1. Cs2HgSeBr6 (I4/mmm): r2SCAN+rVV10 energy above the convex hull 41 meV per atom, cohesion energy 2.44 eV/atom, density 4.77 g/cc, SOC-corrected formation energy -1.051 eV/atom
2. monoclinic AgAuS2 (C2/m), temperature: 300 K: r2SCAN+rVV10 median group velocity of heat-carrying phonons along the direction of highest thermal conductivity 1.8 km/s, median relaxation time τ of the heat carriers in the direction of maximum thermal conductivity 5.3 ps
3. tetragonal BaSr2F6 (I4/mmm): r2SCAN one-dimensional r.m.s. amplitude of vibration of barium atoms at 298 K 0.086 angstrom, one-dimensional r.m.s. amplitude of vibration of strontium atoms at 298 K 0.085 angstrom, one-dimensional r.m.s. amplitude of vibration of fluorine atoms at 298 K 0.106 angstrom
4. dolerophanite (copper(II) oxysulfate): r2SCAN0 a-axis lattice constant 9.353 angstrom, lattice constant b 6.269 angstrom, unit-cell parameter c 7.625 angstrom, β angle 122.32 degrees [observed: a = 9.355, b = 6.312, c = 7.628 Å (monoclinic dolerophanite, C2/m setting, x-ray diffraction, on the paper's own axes)]
5. Ba2CuAg3O4 (C2/m): HSE06 atomic volume 18.3 Å^3/atom
6. trigonal Pb6SSe4Te (P3m1), under biaxial strain of +2.4% in the (0001) plane: N12 strain energy 6.753 meV per atom, mean biaxial stress (tension positive) 1.588 GPa
7. ScNiCuSi2 (I-4m2), (101) surface, ending in Sc over Ni and, on the other side, ending in Cu over Si: r2SCAN mean specific surface energy 1.85 J/m2, average tensile surface stress (τ_11 + τ_22)/2 0.3 N/m
8. rhombohedral MnZr(BO3)2 (R-3), temperature: 600 K: r2SCAN+U percentage ratio of third-order to harmonic forces under classical thermal sampling 19, percentage of the inverse lifetime of heat-carrying phonons due to four-phonon collisions 11, percentage contribution of tunneling to thermal conductivity 14